{"compound": "Al2Er3", "space_group": "No. 136", "method": "DFT (r2SCAN)", "average self-force constant of Er [N/m]": 80, "average self-force constant of Al [N/m]": 85}
{"compound": "Cr3PtAu4", "space_group": "P2/m", "system": "+2.4% uniaxial strain along [100], other dimensions held", "method": "PBEsol+DMFT", "maximum long-time d-shell magnetic moment in the paramagnetic phase [μ_B]": 4.380, "largest instantaneous d-electron local moment [μ_B]": 4.458}
{"compound": "CuNiLi2O4", "space_group": "No. 10", "system": "neutral native lithium interstitial, 32-atom cell", "method": "r²SCAN+rVV10", "DOS within ~0.4 eV of EF [states/eV per atom]": 0.224}
{"compound": "Eu2SeAt2", "space_group": "No. 166", "method": "r²SCAN+rVV10", "saturation magnetization [T]": 0.86}
{"compound": "C13H13N5S", "space_group": "P-1", "method": "r²SCAN+rVV10", "E_above_hull [meV/atom]": 201, "cohesion energy [eV atom⁻¹]": 4.94, "theoretical density [g/cm³]": 1.41}
{"compound": "stannite ZnCu2SiTe4", "method": "DFT (r2SCAN)", "κ_lat along the a axis at room temperature from the phonon Boltzmann equation in r2SCAN [W/(m·K)]": 9.25, "κph(300 K) parallel to b from the Peierls–Boltzmann equation at the r²SCAN level [W/(m·K)]": 9.25, "c-axis lattice thermal conductivity at room temperature from the Boltzmann transport equation with r2SCAN [W/(m·K)]": 7.32, "Λ at κ_cum/κL = 0.5 (r2SCAN phonon BTE, 300 K) [nm]": 143.9, "Tr(κL)/3 of the isotopically pure material at room temperature (BTE, r2SCAN functional) [W/(m·K)]": 8.83, "r2SCAN BTE 4ph share of heat-carrying phonon scattering at room temperature [%]": 15.3}
{"compound": "Zr2MnIr3", "space_group": "R-3m", "method": "r²SCAN with spin–orbit coupling", "μ_orb of Mn (spins ∥ [0.50 1 −0.33]) [μ_B]": 0.053, "μ_orb of Zr (spins ∥ [0.50 1 0.45]) [μ_B]": 0.000, "μ_orb of Mn (spins ∥ [0.50 1 0.45]) [μ_B]": 0.050}
{"compound": "K7O2IBr2", "space_group": "No. 139", "method": "r²SCAN+rVV10", "heat of formation [eV atom⁻¹]": -1.56}
{"compound": "bixbyite In2O3", "space_group": "No. 206", "system": "complex formed by a silicon-on-indium substitution and a missing oxygen atom", "method": "hybrid DFT (HSE06)", "association energy (Fermi level at the host's own trapped hole's level, positive if bound) [eV]": 0.57, "association energy (EF at midgap, positive if bound) [eV]": 0.57, "association energy (EF at the CBM, positive if bound) [eV]": 0.49, "association energy (neutral defects, positive if bound) [eV]": 0.49}
{"compound": "ZrTi2Ta", "space_group": "P4/mmm", "method": "DFT (r2SCAN)", "remark": "The state that began with all its spins parallel has lost its moments, and lies 79 meV per spin above this order in r2SCAN, which is far less than parallel spins do in the model. So its spins don't follow the model, and none of these values can be relied on", "Weiss constant θ [K]": -416}
{"compound": "tetragonal CdSnAs2 (100) on cubic BaSnO3 (100), lattice match 2", "method": "r²SCAN+rVV10 with HSE06 band edges", "ΔEv (film relative to the substrate) [eV]": 2.71}
{"compound": "RuNbO4", "space_group": "No. 65", "method": "AM05", "volume [A^3/atom]": 11.2}
{"compound": "RbCm(SO4)2", "space_group": "No. 13", "method": "DFT (r2SCAN)", "hole effective mass along the b axis [m₀]": 13}
{"compound": "CoRh5Ga6", "space_group": "Immm", "method": "DFT (r2SCAN)", "modulus of elasticity in shear [GPa]": 68.8, "E-modulus [GPa]": 185, "Poisson's coefficient ν": 0.35, "theoretical density [g/cm³]": 10.3, "modulus of hydrostatic compression [GPa]": 199, "elastic anisotropy (universal index)": 0.36}
{"compound": "P-31m InSiTe3(0001) on P-3m1 TiS2(0001), fit 2", "method": "r²SCAN+rVV10 with HSE06 band edges", "ΔEv (film relative to the substrate) [eV]": 0.221, "ΔEc (film relative to the substrate) [eV]": 0.480}
{"compound": "hexagonal YSi2 (11-20)/trigonal CaZn2As2 (0001) interface", "method": "r²SCAN+rVV10", "minimum distance across the interface d_min [Å]": 2.46, "interface dipole (ID) [eV]": -0.53}
{"compound": "Ca2Ba2Sb2S", "space_group": "No. 139", "system": "n-type conduction", "method": "r²SCAN with spin–orbit coupling", "remark": "The undoped crystal's own electrons and holes change the coefficient by 10 μV/K or more up to 10¹⁸ per cm³ at 900 K, and the second set's often at heavier doping and lower temperature too. Those values hang on the gap, and on giving electrons and holes the same relaxation time. r2SCAN usually makes a gap too narrow. HSE06 gives these bands a gap of 0.88 eV", "S (300 K, doping 1e+18 cm⁻³) [μV K⁻¹]": -353, "S (300 K, doping 1e+19 cm⁻³) [μV K⁻¹]": -170, "S (300 K, doping 1e+20 cm⁻³) [μV K⁻¹]": -54}
{"compound": "Cs2SrN12", "space_group": "No. 63", "method": "DFT (r2SCAN)", "me* along c [m₀]": 1.4, "me*[100] [m₀]": 2.4, "effective mass of electrons along the crystallographic b axis [m₀]": 18}
{"compound": "SnZn2SiO6", "space_group": "No. 146", "method": "DFT (r2SCAN)", "remark": "without LO-TO splitting", "top zone-centre optical mode [1/cm]": 773}
{"compound": "Sb2Te5", "space_group": "C2/m", "system": "electrons", "method": "r²SCAN with spin–orbit coupling", "remark": "The undoped crystal's own electrons and holes change the coefficient by 10 μV/K or more up to 10¹⁹ per cm³ at 600 K and up to 10¹⁹ at 900 K, and the second set's often at heavier doping and lower temperature too. Those values hang on the gap, and on giving electrons and holes the same relaxation time. r2SCAN usually makes a gap too narrow. HSE06 gives these bands a gap of 0.49 eV", "maximum S²σ/τ at room temperature for abs(S) ≥ 100 μV/K [×10¹⁰ W/(m K² s)]": 4.9, "maximum S²σ/τ at 600 K for abs(S) ≥ 100 μV/K [×10¹⁰ W/(m K² s)]": 25}
{"compound": "Co2Sc2Si2C", "space_group": "No. 12", "method": "DFT (r2SCAN)", "real part of the dielectric constant at a wavelength of 633 nm": 4.1, "imaginary dielectric function ε2(633 nm)": 15}
{"compound": "C16H18Cu3N2O18P4", "space_group": "No. 2", "method": "r²SCAN+rVV10", "conduction-band effective mass at 4° from [110] [m₀]": 29}
{"compound": "Ni2RhZn", "space_group": "I4/mmm", "method": "DFT (r2SCAN)", "real part of the dielectric constant at a wavelength of 633 nm": -13, "imaginary dielectric function ε2(633 nm)": 32}
{"compound": "ZB InP", "method": "MACE-MPA-0 (machine-learned potential)", "volume [A^3/atom]": 26.7, "experimental value": "volume 25.03 Å³/atom (diffraction)"}